Simulation summary

crystal  space group  functional  average volume per atom [Å3/atom]  measured
TlCrS2  R3m  DFT-r2SCAN  21  volume = 19.80 Å³/atom (diffraction)
cubic Ti3CrN  Pm-3m  DFT-r2SCAN  14  -
Hg4ZnSe2Te3  R3m  GAM  35  -
hexagonal FrYO2  P63/mmc  PET-MAD-S 1.6 (machine-learned potential)  20  -
ScIn2Te4  R-3m  rev-vdW-DF2  34  -
orthorhombic Cs3TaTe2Po2  Fmm2  revM06  49  -
monoclinic Rh3Cu6In2Sn  C2/m  DFT-PBEsol  14  -
monoclinic SnCd5S2Te4  Cm  DFT-r2SCAN  26  -